First-principles data

BaAgInSn2 (#119); r²SCAN; Sn–Sn nearest-neighbor distance 2.85 Å; Ag–Sn nearest-neighbor distance 2.91 Å; In–Sn nearest-neighbor distance 2.91 Å; Ba–Sn nearest-neighbor distance 3.79 Å
NiC2N2H4S4 (#14); r²SCAN+rVV10; average Bader charge of Ni 0.58 e; average Bader charge of C 0.21 e; average Bader charge of N -1.31 e; average Bader charge of H 0.47 e; average Bader charge of S -0.07 e
moganite (SiO2); HSE; calculated lowest direct bandgap 7.96 eV; vs measured: SiO2 (P42/mnm): optical gap 8.75 eV (single crystal, 290 K, optical absorption threshold)
Ga4Al2O9 (P-3c1); GW (G0W0 from r²SCAN); calculated electronic band gap 6.43 eV
YMgPd2Ga2 (#164); r²SCAN; Pd–Ga nearest-neighbor distance 2.52 Å; Mg–Pd nearest-neighbor distance 2.85 Å; Y–Ga nearest-neighbor distance 3.15 Å
Cu2SiTe4 (#121); r²SCAN+rVV10; Cu 3d partial density of states at the Fermi level per eV per Cu atom 0.35; Si 3p partial density of states at the Fermi level per eV per Si atom 0.067; Te 5s partial density of states at the Fermi level per eV per Te atom 0.008; Te 5p partial density of states at the Fermi level per eV per Te atom 0.78
Ba2TiNbO6 (#123), +3.38% shear, axes [100] and [001]; r²SCAN; mean distance to the closest neighbouring atom 2.173 Å; shortest O nearest-neighbour distance 2.024 Å; largest O–ligand distance in the first coordination shell 2.027 Å
Pt2AuAl4 (#12); r²SCAN; interband ε_2 at 0.5 eV 66; interband ε_2 at 0.75 eV 38; interband ε_2 at 1 eV 26; interband ε_2 at 1.25 eV 19; interband ε_2 at 1.5 eV 13; interband ε_2 at 2 eV 8.9
Cu2NiF6 (#12); r²SCAN+U; m(Cu) 0.76 μ_B; m(Ni) -1.73 μ_B
Ag2Mg2AsO6 (#12); HSE; calculated bandgap E_g for a single spin orientation 3.44 eV
Cd2Sn2Sb3P (#5); PET-MAD-S 1.6 (machine-learned potential) (remark: without LO-TO splitting); highest optical phonon frequency at Γ 301 cm⁻¹
Ag3AuIn (Pnma); r²SCAN; Au–In nearest-neighbor distance 2.87 Å; Ag–Ag nearest-neighbor distance 2.88 Å
CuZn3W4O16 (#3); r²SCAN+U; V/N 11.0 Å³ per atom
TaPd2 (#71); r²SCAN; E_form -0.46 eV atom⁻¹
RhPb2/4H-SiC(000-1) contact; r²SCAN with HSE06 band edges (remark: this method failed its lab check); φ_Bn 1.56 eV; φ_Bp 1.57 eV
chalcopyrite CuAlS2 (#122), point defect v_S; r²SCAN with HSE06 band edges; luminescence band width at 300 K for capture of a hole by the defect with charge -1 0.32 eV